Simulation summary

At the r²SCAN level, Hf₃WAl₈ (space group R3m, rhombohedral) shows a calculated band gap with spin-orbit coupling of 0.00 eV. At the r²SCAN level, Y₁₂Fe₃In₂ (space group I4/mmm, tetragonal) shows a states at the Fermi level per eV per atom of its element (Y 4d) of 0.39, a states at the Fermi level per eV per atom of its element (Fe 3d) of 0.27, a states at the Fermi level per eV per atom of its element (In 5s) of 0.012 and a states at the Fermi level per eV per atom of its element (In 5p) of 0.34. According to HSE, LiCmF₄ (space group I4₁/a, tetragonal) has a calculated least direct gap of 7.56 eV and a calculated band gap with spin-orbit coupling of 6.57 eV. According to HSE, fcc Pd ((110)-plane biaxial strain: -1.6%) has a volume of 14.8 Å³ per atom. When unstrained Pd (Fm-3m) is measured, the volume is 14.75 Å³/atom (diffraction). At the r²SCAN level, SrCaAu₂As₂ (space group P-3m1, trigonal) shows a mean Bader charge (Sr) of 1.47 e, a mean Bader charge (Ca) of 1.48 e, a mean Bader charge (Au) of -0.72 e and a mean Bader charge (As) of -0.75 e. According to r²SCAN+rVV10, IrSbSe4 (space group C2/m) has a bulk modulus of 40 GPa. According to r²SCAN, TaVW3 (space group Cmcm) has a bulk modulus of 269 GPa. At the r²SCAN level, Y₅Zn₄Al (space group P4/mmm, tetragonal) shows an absorption of a small sphere in water (400 to 700 nm) of 15 μm²/μm³ and an absorption of a small sphere in water (700 to 1350 nm) of 5.1 μm²/μm³.